Calculated properties

r2SCAN+rVV10 run on Ra(H2S)(SH)2 (Pmc21) finished: in-plane electron effective mass = 0.47 m_0, electron density-of-states effective mass = 0.53 m_0, effective density of states in the conduction band at room temperature = 9.6e+18 cm⁻³, energy difference between the first and second conduction bands = 0.22 eV, mh* = 3.8 m_0, hole eff. mass (in-plane) = 3.8 m_0
r2SCAN+rVV10 with HSE06 band edges run on Im-3m K(110) on Fddd Sc2Se3(001) (remark: this method failed a lab check: a barrier's change between two metals on one substrate) finished: n-SBH = 0.17 eV, p-SBH = 1.08 eV
r2SCAN+rVV10 run on β-RhBi2 (remark: metallic, and in good metals electrons carry most of the heat) finished: charge-carrier thermal conductivity LσT at room temperature calculated with r²SCAN = 12 W m-1 K-1, B/G = 2.38, longitudinal acoustic velocity = 2.55 km/s, shear-wave speed cs = 1.33 km/s, mean sound velocity vm = 1.48 km/s, Debye temperature θD = 150 K, lower limit of lattice thermal conductivity = 0.33 W m-1 K-1
SG4 run on monoclinic YAu8Al2 (C2/m) finished: calculated Eg = 0.00 eV
r²SCAN run on (01-15)-oriented rhombohedral CaNd3Te4 surface (R-3m) finished: work function = 2.62 eV
PBEsol+DMFT run on cubic ScNi4Cu (F-43m) finished: largest lasting magnetic moment of any d shell in the paramagnetic regime = 0.138 μB, largest instantaneous d-shell magnetic moment = 1.009 μB, quasiparticle mass renormalization = 1.562
r2SCAN+rVV10 run on tetragonal Al2TeSe4 (I4/m) finished: bulk modulus = 27 GPa
r²SCAN run on monoclinic RuGa (C2/m) finished: formation enthalpy = -0.26 eV/atom [expt.: RuGa (Pm-3m): formation enthalpy = -70.8 kJ/mol (by direct synthesis calorimetry)]